First-principles data

BaMgMnS3 in Cmcm, No. 63 by DFT-r2SCAN → hull distance 51 meV per atom, cohesive energy 4.36 eV atom⁻¹, calculated density 3.82 g/cm3
V6MoW3 in Amm2 by DFT-r2SCAN → average DOS within approximately ±0.2 eV of the Fermi level 0.975 states/eV per atom
Y(CN2)F in P2_1/m, No. 11, F vacancy (VF), equilibrated with the crystal's decomposition phases by r²SCAN with HSE06 band edges → defect formation energy E^f for a mid-gap Fermi level 0.17 eV
ZnNi2ZrO5 in Pmma by r²SCAN+U → formation energy per atom -2.14 eV atom⁻¹
K2Ca(CO3)2 in R-3m, No. 166 by BEEF-vdW → bulk modulus 44 GPa [experimental value: bulk modulus 46.9 GPa (single crystal, 295 K, single-crystal and powder synchrotron XRD in a diamond anvil cell)]
BaCaCu2As2 in P-3m1, No. 164 by DFT-r2SCAN → reflectance (λ = 450 nm) 43 %, reflectance (λ = 550 nm) 42 %, reflectance (λ = 633 nm) 45 %, reflectance (λ = 650 nm) 44 %
NbMo2 in I4/mmm, No. 139 by DFT-r2SCAN → real part of the dielectric constant at a wavelength of 633 nm -0.69, imaginary part of the dielectric function at 633 nm 26
amorphous Si33.4Zr4.1O37.5N25 by r²SCAN+rVV10 (remark: a learned potential made the glass) → glass-limit thermal conductivity at room temperature from Cahill's formula 1.3 W/m·K, high-temperature limit of the Cahill-Pohl minimum thermal conductivity 1.6 W/m·K, longitudinal sound velocity 7.48 km s⁻¹, shear-wave velocity VS 4.29 km s⁻¹
In2Ta3Cl9 in C2/m, No. 12 by DFT-r2SCAN → bulk modulus 13 GPa
rutile TiO2, Ta–vacancy pair moving on the Ti sublattice, q=-3 by DFT-HSE06 (remark: this method missed its lab check) → barrier height for migration in the [0 0 1] direction 2.09 eV
US2O9 in P-1 by DFT-r2SCAN → formation energy per atom -1.97 eV atom⁻¹
SrSb2O4 in C2/m, No. 12, evaluated at temperature T = 600 K by r²SCAN+rVV10 → wavenumber below which modes carry 50% of the heat in a polycrystal with 100 nm grains 57 cm⁻¹, wavenumber below which modes carry 90% of the heat in a polycrystal with 100 nm grains 436 cm⁻¹
Cu2Ru10Ir15Co9 in P31m, No. 157, middle pair by HSEsol → average DOS within approximately ±0.4 eV of the Fermi level 0.670 states/eV per atom, spin polarization near the Fermi level 6.30 %, M_tot per cell 19.3 μB, largest single-site spin moment (m_max) 2.254 μB
Na3VCl6 in C2, No. 5 by r²SCAN+U+rVV10 → shortest V–Cl bond length 2.40 Å, shortest Na–Cl bond length 2.72 Å
Y8Si in C2/m, No. 12 by DFT-r2SCAN → average volume per atom 31.3 Å³/atom
C6H4Ag2AsNO6 in P2_1, No. 4 by r²SCAN+rVV10 → ⟨V_Bader⟩(Ag) 19.7 Å³, ⟨V_Bader⟩(C) 10.7 Å³, ⟨V_Bader⟩(As) 8.9 Å³, ⟨V_Bader⟩(O) 15.4 Å³, ⟨V_Bader⟩(N) 7.6 Å³, ⟨V_Bader⟩(H) 4.8 Å³
CaRh2Sb2 in C2/m, No. 12 by DFT-r2SCAN → Vzz(Ca) -2.81 ×10²¹ V/m², Ca-site field-gradient asymmetry parameter 0.44, Ca quadrupolar coupling magnitude 2.78 MHz, highest pure quadrupole resonance frequency of calcium 0.583 MHz, Vzz(Rh) 3.57 ×10²¹ V/m², Rh-site field-gradient asymmetry parameter 0.34
K2YBiTe4 in P2/m, No. 10 by r²SCAN shifted to the HSE06 gap + spin-orbit coupling → calculated onset–gap separation (E_onset − E_gap) 0.06 eV, direct absorption onset at α = 10 μm⁻¹ 1.91 eV, direct optical absorption coefficient α at λ = 589 nm 18 per μm, ideal PCE at 0.5 μm absorber thickness (direct transitions only) 29.4 %
low-BaSi2O5, neutral Si vacancy (VSi), Si-rich regime by DFT-r2SCAN → change in net magnetisation 0.0 μB
FeNi4Ir2 in C2/m, No. 12 by DFT-r2SCAN → ρλ along the worst axis 13.1 ×10⁻¹⁶ Ω m², current spin polarisation P 6 %
Sr2CoAsN in P4/mmm by DFT-r2SCAN → ħω_p 2.89 eV, vF,rms 3.19 ×10⁵ m/s, resistivity–mean free path product (ρλ) 25.1 ×10⁻¹⁶ Ω m², minimum plasma frequency 1.87 eV, highest plasma frequency ωp in any direction 4.25 eV, resistivity × MFP along the best axis 20.6 ×10⁻¹⁶ Ω m²
InGa4P2As3 in Imm2, No. 44, (001) biaxial strain, ε = -4.5% by DFT-r2SCAN → reciprocal of the direction-averaged inverse hole effective mass 0.172 m₀, E_strain 39.33 meV per atom, ⟨σ∥⟩ (tension positive) -6.431 GPa
NbNiPt14 in P4/mmm, No. 123 by DFT-r2SCAN → Nb 4d electron count per atom (filled states) 4.0, centroid of the occupied Nb 4d PDOS (EF = 0) -3.89 eV, Ni 3d electron count per atom (filled states) 8.7, centroid of the occupied Ni 3d PDOS (EF = 0) -2.08 eV, Pt 5d electron count per atom (filled states) 8.9, centroid of the occupied Pt 5d PDOS (EF = 0) -3.49 eV
film of NbO on c-BN (110) by r²SCAN with HSE06 band edges (remark: this method failed its lab check) → n-type Schottky barrier 4.08 eV, p-type Schottky barrier 1.70 eV